DFT results

Formula, Symmetry, System, Method, Remark, Result, experiment
Ni₂KSe₂, I4/mmm, -, DFT (PBEsol), -, C33 49.02 GPa; C44 21.37 GPa; VRH Poisson's ratio 0.305; longitudinal wave speed cL in a polycrystal 3.675 km/s; shear sound speed (polycrystalline) 1.945 km/s; ΘD (elastic) 241.8 K, "Debye temperature = 211 K (ThCr2Si2-type tetragonal, powder, calorimetric, specific heat)"
B1 SrTe, -, -, AM05, -, C33 79.7 GPa; C44 14.9 GPa; C66 14.9 GPa, -
NiPdZrSi₂, I4̄m2, -, hybrid DFT (HSE06), -, C33 291.4 GPa; C44 85.45 GPa; VRH Poisson's ratio 0.319; longitudinal wave speed cL in a polycrystal 6.235 km/s; shear sound speed (polycrystalline) 3.215 km/s; ΘD (elastic) 438.2 K, -
Ta2NbW5, I4/mmm, -, DFT (PBEsol), -, C33 453.8 GPa; C44 107.6 GPa; VRH Poisson's ratio 0.314; longitudinal wave speed cL in a polycrystal 4.977 km/s; shear sound speed (polycrystalline) 2.594 km/s; ΘD (elastic) 341.0 K, -
hcp Y, P6₃/mmc, -, PBE+D3, -, C33 85.2 GPa; C44 26.2 GPa; C66 26.6 GPa, "C33 = 76.9 GPa (hcp, single crystal, 300 K), C44 = 24.3 GPa (295 K, measured values compiled by Hearmon), C66 = 24.7 GPa (hcp, 300 K)"
face-centered cubic Rh, -, -, BEEF-vdW, -, C33 375 GPa; C44 172 GPa; C66 172 GPa, C44 = 184 GPa (single crystal)
TePCl, P3m1, -, PBEsol+D3, -, C33 50.45 GPa; C44 22.24 GPa; VRH Poisson's ratio 0.249, -
KI, Fm3̄m, -, AM05, -, C33 22.6 GPa; C44 3.8 GPa; C66 3.8 GPa, "C44 = 3.73 GPa (NaCl type, single crystal, 298 K, adiabatic)"
InNiTi, P6₃/mmc, -, DFT (PBEsol), -, C33 190.7 GPa; C44 36.34 GPa; ħω_p (directional average) 4.521 eV; Drude ħω_p (ab-plane component) 2.731 eV; ωp ∥ c 6.812 eV; (ρλ)_avg over directions 9.830 10⁻¹⁶ Ω m², -
ZnNaAsO₄, I4̄, -, DFT (PBEsol), -, C33 52.15 GPa; C44 19.88 GPa; VRH Poisson's ratio 0.353; longitudinal wave speed cL in a polycrystal 4.456 km/s; shear sound speed (polycrystalline) 2.122 km/s; ΘD (elastic) 287.8 K, -
chromite (Cr₂FeO₄), -, -, HSE06+D3, D3 may have made this false, C33 266 GPa; C44 90.5 GPa; C66 90.5 GPa, "C44 = 117 GPa (chromite, spinel, single crystal, 298 K)"
diamond (C), -, -, DFT (r2SCAN), -, C33 1116 GPa; C44 590 GPa; C66 590 GPa, "C44 = 577.4 GPa (diamond, single crystal, Brillouin scattering)"
SrSnC, P4/nmm, -, DFT (PBEsol), -, C33 133.5 GPa; C44 35.80 GPa; ħω_p (directional average) 2.580 eV; Drude ħω_p (ab-plane component) 2.705 eV; ωp ∥ c 2.311 eV; (ρλ)_avg over directions 30.61 10⁻¹⁶ Ω m², -
Al₃V₄, I4/mmm, -, DFT (PBEsol), -, C33 240.1 GPa; C44 119.2 GPa; VRH Poisson's ratio 0.237; longitudinal wave speed cL in a polycrystal 7.577 km/s; shear sound speed (polycrystalline) 4.447 km/s; ΘD (elastic) 608.6 K, -
Ru2NiGeSi2, P4/mmm, -, DFT (PBEsol), -, C33 398.3 GPa; C44 77.92 GPa; VRH Poisson's ratio 0.340; longitudinal wave speed cL in a polycrystal 6.301 km/s; shear sound speed (polycrystalline) 3.106 km/s; ΘD (elastic) 449.7 K, -
TiSc₈P₆, R3̄, at 1.5 gigapascals, DFT (r2SCAN), -, C33 94.57 GPa; C44 61.64 GPa; VRH Poisson's ratio 0.248; longitudinal wave speed cL in a polycrystal 6.567 km/s; shear sound speed (polycrystalline) 3.804 km/s; ΘD (elastic) 464.7 K, -